Simulation summary

Compound	Space group	Case	Method	Volume [Å³/atom]	measured
Sc6ZnTe2	P-62m	-	PBEsol	21	-
K2SiN2	Ibam	-	r2SCAN	16	-
Cs4SnPb3Br12	I4/m	-	MACE-MPA-0+D3(BJ) (machine-learned potential)	40	-
RuCoCu2Al6	P3m1	-	AM05	14	-
Ca2Rh2As	C2/c	-	r2SCAN	20	-
ScZrFeNi	F-43m	-	r2SCAN	16	-
In4Se5S	Cm	-2.4% uniaxial strain along [010]	rVV10	26	-
MgIn2SiN4	I-42m	-	PBEsol	13	-
Nb3Ta2W3	Immm	-	r2SCAN	17	-
YInGe2O7	C2	-	MACE-MPA-0 (machine-learned potential)	14	-
TaNb2MoP4	P3m1	-	LDA	15	-
Sc2PdS	Cmcm	-	r2SCAN	18	-
SrPtSO6	P312	-	BEEF-vdW	13	-
Sr2Co0.75Ca0.25WO6	P-1	chemically disordered alloy	r2SCAN+U	13	-
ZrGaTl2	I4/mmm	-	optB88-vdW	23	-
LaMg3Pd2	P6/mmm	-	r2SCAN	21	-
Bi2I4O13	P2_12_12_1	-	rev-vdW-DF2	16	volume = 15.62 Å³/atom (163 K, diffraction)
Sn5SiC4	Cm	-	PET-MAD-S 1.6 (machine-learned potential)	17	-
RhPtCuAl6	P4mm	-	PBEsol	17	-
Sc4PTeSeS	P2/m	-	r2SCAN	20	-
ZnAlGaSeTe3	P1	-	PBEsol+D3(BJ)	27	-
Ra2Ru7O18	P-1	-	r2SCAN	12	-
Pb6CdSTe6	R3m	-0.5% biaxial strain in the (0001) plane	PET-MAD-S 1.6 (machine-learned potential)	33	-
KTl(CN)4	I4_1/a	-	r2SCAN	21	volume = 21.34 Å³/atom (295 K, diffraction)